Computed values

With DD-RSH-CAM, we obtain for Si vacancy in Ge7Si25 (P1) (site 1a at 0.87 0.88 0.13) a (−/0) charge transition level above the VBM of 0.61 eV, a (−/0) charge transition level below the CBM of 0.39 eV, a (2−/−) charge transition level above the VBM of 0.85 eV and a (2−/−) charge transition level below the CBM of 0.15 eV. Calculations on holes in monoclinic Ag₂Y₂TeSe₃ (Cm, #8) with r2SCAN + SOC yield a thermopower S with 1e+18 carriers/cm³ at 300 K of 392 uV/K, a thermopower S with 1e+19 carriers/cm³ at 300 K of 203 uV/K, a thermopower S with 1e+20 carriers/cm³ at 300 K of 68 uV/K and a thermopower S with 1e+21 carriers/cm³ at 300 K of 40 uV/K. With DFT-r2SCAN, we obtain for Pt3Cu5 (R-3m) a cell volume per atom of 13 Å³/atom. Calculations on triclinic Co₂Ti₃SbP₆O₂₄ (P1, #1) with r2SCAN+U shifted to the HSE06 gap yield a theoretical E_onset − E_g of 0.05 eV, an E_onset (direct absorption, α = 10/μm) of 4.40 eV, an absorption coefficient at 589 nm from direct transitions of 0.53 per μm and an ideal solar cell efficiency for a 0.5 μm thick absorber with direct absorption only of 8.8 %. With r2SCAN+rVV10, we obtain for Au3SnBi2 (Cmcm) a nearest-neighbour spacing d(Au–Au) of 2.78 Å, an Au–Sn nearest-neighbor distance of 2.84 Å and an Au–Bi nearest-neighbor distance of 2.97 Å. With r2SCAN+rVV10, we obtain for monoclinic BiSe₂ (100) deposited on cubic InP (110) a shortest interfacial contact distance of 2.61 Å. With r2SCAN+U, we obtain for LaZn3Ti4O12 (Im-3) a volume-specific absorption cross-section σ_abs/V of a small sphere in H₂O (400–700 nm) of 0.47 μm²/μm³ and a volume-specific absorption cross-section σ_abs/V of a small sphere in H₂O (700–1350 nm) of 2.2 μm²/μm³. When Ti6Ge5 (Ibam) is measured, the formation enthalpy is -771.1 kJ/mol (powder, 298 K, Knudsen effusion mass spectrometry). With DFT (LDA), we obtain for orthorhombic Ti₆Ge₅ (Ibam, #72) a formation energy per atom of -0.8 eV per atom.